Simulation summary

When Ba3Mg2Sb4 in C2/m is calculated with r2SCAN + spin-orbit coupling (remark: The undoped crystal's own electrons and holes change the coefficient by 10 μV/K or more up to 10²⁰ per cm³ at 300 K, up to 10²⁰ at 600 K and up to 10²⁰ at 900 K, and the second set's often at heavier doping and lower temperature too. Those values, of which some even have their sign reversed, hang on the overlap, and on giving electrons and holes the same relaxation time. r2SCAN can close a real gap. HSE06 gives these bands no gap), the intrinsic Seebeck coefficient at 300 K with DOS scattering is -20 μV K⁻¹, the intrinsic Seebeck coefficient at 600 K with DOS scattering is -39 μV K⁻¹ and the intrinsic Seebeck coefficient at 900 K with DOS scattering is -56 μV K⁻¹.
When Y2Pt6Al in C2/m is calculated with DFT-r2SCAN, the elastic tensor component C11 is 289 GPa, the elastic tensor component C12 is 122 GPa, the elastic tensor component C13 is 112 GPa, the elastic tensor component C22 is 291 GPa, the elastic tensor component C23 is 126 GPa and the elastic tensor component C33 is 231 GPa.
We ran DFT-r2SCAN on Ca3Ta2O8 in I41/a and found that its root-mean-square displacement of Ca along one axis at 0 K is 0.048 Å, its root-mean-square displacement of Ta along one axis at 0 K is 0.028 Å and its root-mean-square displacement of O along one axis at 0 K is 0.057 Å.
When Mn2Pd6Ag in C2/m is calculated with HSE03 (remark: not the ground state), the magnetization M is 1.1 μ_B/atom.
We ran PET-OMat-S (machine-learned potential) on Ca4Pd4ZnAg in C2/m and found that its lowest zone-centre optic mode frequency (negative when imaginary) is 57.01 cm-1.
We ran SCAN+rVV10 on Ge replacing In (GeIn) (site 1 of 2) in ScInO3 in R3 (1 out of 8) (remark: doubtful: it includes the strain energy of another functional's geometry) and found that its substitution energy is 2.2 eV.
When C2H6N8O4 in P-1 is calculated with r2SCAN+rVV10, the nearest-neighbour bond length d(H–N) is 1.01 Å, the nearest-neighbour bond length d(C–H) is 1.09 Å, the nearest-neighbour bond length d(O–N) is 1.21 Å, the dNN(N–N) is 1.29 Å and the nearest-neighbour bond length d(C–N) is 1.32 Å.
We ran DFT-r2SCAN on Y4PdIn3 in P4/mmm and found that its DOS at EF is 0.50 per eV per atom.
We ran r2SCAN+rVV10 on C2N3S3 in P21/c and found that its average atomic basin volume of carbon from Bader analysis is 7.9 Å3, its average atomic basin volume of nitrogen from Bader analysis is 15.2 Å3 and its average atomic basin volume of sulfur from Bader analysis is 19.6 Å3.
When In2NpBr3F3 in Imm2 is calculated with DFT-HSE06, the computed energy gap is 0.0 eV.
We ran revTPSS on LaPO4 (lanthanum phosphate) in P21/c and found that its computed smallest direct gap is 5.05 eV. Experimentally, LaPO4 (P21/c) has a band gap of 8.7 eV.
We ran r2SCAN+rVV10 on the (100) Ba4In2Te2S5 surface in P4/mbm (outermost layer Te, subsurface BaS2) and found that its directionally averaged tensile surface stress is 0.5 N/m.
We ran DFT-r2SCAN on FeSi-type PtAl and found that its cohesive energy (Ec) is 5.74 eV atom⁻¹.
We ran DFT-r2SCAN on NbV2Sb in P42/mmc and found that its computed band gap including spin-orbit coupling is 0.00 eV.
When SrMgPt2Sn in I-4m2 is calculated with DFT-r2SCAN, the reflection dip wavelength λ_dip is 480 nm and the reflectance at the dip is 39 %.
When RaHAt in P4/nmm is calculated with r2SCAN shifted to the HSE06 gap + spin-orbit coupling, the n(0) is 2.16, the optical dielectric constant is 4.66, the optical constant n at 589 nm is 2.26, the optical anisotropy Δn in the long-wavelength limit is 0.010, the birefringence at 589 nm is 0.018 and the reciprocal dispersive power is 15.
When the (001) surface of Bi6ZnO8(SO4)2 in C2 (ending in half a plane of O over O) is calculated with DFT-r2SCAN, the mean E_surf is 0.64 J/m2 and the mean tensile surface stress averaged over in-plane directions is -0.1 N/m.
We ran r2SCAN with HSE06 band edges on the Ca self-interstitial (Ca_{i}) in Ca2HfO4 in Pbam (remark: further charges may be stable) and found that its ZPL energy for hole capture by the +1 charge state is 4.47 eV, its Franck–Condon relaxation energy on hole trapping by the +1 charge state is 1.12 eV, its avg. phonon energy (h⁺ capture at q = +1) is 58 meV, its classical activation energy for non-radiative capture of a hole by the defect with charge +1 is 2.51 eV, its luminescence peak if a centre of charge +1 captures a hole radiatively is 3.35 eV and its full width at half maximum of the emission band at 300 K for hole capture at charge +1 is 0.67 eV.
We ran MS1 on SrLaAuS3 in Cmcm and found that its hole conductivity effective mass (directional harmonic mean) is 0.680 m_e.
We ran r2SCAN+rVV10 on C10H7F2N3O in P-1 and found that its energy offset between the first and second valence bands is 0.04 eV.
We ran DFT-r2SCAN on Tl3Mg2CdF9 in P-3m1 and found that its in-plane electron effective mass m*ab is 0.57 m_e and its electron effective mass along the c axis is 0.55 m_e.
When LaNb2Ga2 in I4/mmm is calculated with DFT-r2SCAN, the elastic tensor component C11 is 120 GPa, the elastic tensor component C12 is 103 GPa, the elastic tensor component C13 is 80.6 GPa, the elastic tensor component C33 is 171 GPa, the elastic tensor component C44 is 70.0 GPa and the elastic tensor component C66 is 40.1 GPa.
When CaZn in Cmcm is calculated with DFT-r2SCAN, the length of lattice vector a is 4.211 Å, the lattice parameter b is 11.17 Å, the lattice constant c is 4.454 Å, the crystal density is 3.343 g cm⁻³, the ⟨dNN⟩ is 2.855 Å and the shortest Ca–neighbor distance in the first coordination shell is 3.112 Å. Experimentally, CaZn (Cmcm) has a = 4.202, b = 11.61, c = 4.442 Å (quoted from ICSD entry 58944, on the paper's own axes) and a density of 3.23 g/cm³ (CrB type, X-ray density, X-ray diffraction).
We ran r2SCAN+rVV10 on C24H12B2N4O4 in P-1 and found that its distance to the convex hull is 396 meV atom⁻¹, its cohesion energy is 5.65 eV atom⁻¹ and its crystal density is 1.51 g cm⁻³.
When Na2PSeS2 in C2/m is calculated with DFT-r2SCAN, the atomic volume is 24 Å3/atom.
We ran r2SCAN+rVV10 on C12H14FeN4O6 in P-1 and found that its Pugh's ductility index (B/G) is 2.07, its longitudinal speed of sound is 4.06 km s⁻¹, its transverse wave speed cT is 2.20 km s⁻¹, its mean sound velocity vm is 2.46 km s⁻¹, its Debye temperature (ΘD) is 349 K and its minimum lattice thermal conductivity κ_min is 1.1 W/(m·K).
When Zr3O3N2 in Cm is calculated with DFT-r2SCAN, the average on-site force constant of Zr is 340 N/m, the average on-site force constant of O is 195 N/m and the average on-site force constant of N is 256 N/m.
We ran DFT-r2SCAN on Y2Ag3Si in Fmmm and found that its reflectance at a wavelength of 450 nm is 37 %, its reflectance at a wavelength of 550 nm is 54 %, its reflectance at a wavelength of 633 nm is 60 % and its reflectance at a wavelength of 650 nm is 62 %.
We ran DFT-r2SCAN on the (001) BaPdSi3 surface in I4mm (outermost layer Ba, subsurface Si) and found that its workfunction is 2.1 eV.
We ran HSE06 + spin-orbit coupling on YbPo in Fm-3m and found that its intrinsic σ/τ at 300 K is 0.00038 ×10¹⁸ per Ω m s.
We ran DFT-r2SCAN on La5Ni2In in I4/mcm and found that its site-projected magnetic moment of Ni is 0.06 μB.
When the AlAs0.625P0.375/AlAs heterojunction, coherently strained to (001)-oriented AlAs0.625P0.375 is calculated with HSE06 + spin-orbit coupling, the conduction-band edge of AlAs above that of AlAs0.625P0.375 is 0.0664 eV, the valence-band edge of AlAs0.625P0.375 above that of AlAs is -0.216 eV, the computed band gap of AlAs0.625P0.375 is 2.03 eV and the computed band gap of AlAs is 1.88 eV.